First-principles data

We ran r2SCAN+rVV10 on Cs2Br3Cl3 [Pmc21] and found that its mean atomic volume is 35.2 Å3/atom.
We ran r2SCAN+rVV10 on orthorhombic Ca$_3$AlSb$_3$ [Pnma] and found that its mean atomic volume is 30.2 Å3/atom.
When Au3Cu [Pm-3m] is calculated with PET-OMat-S (machine-learned potential), the mean atomic volume is 16.5 Å3/atom. In experiments on it, the volume is 17.07 Å³/atom (diffraction).
We ran r2SCAN on LiLaTiO4 [I-4] and found that its mean atomic volume is 13.3 Å3/atom. In experiments on LiLaTiO4 (P4/nmm), the volume is 12.28 Å³/atom (diffraction).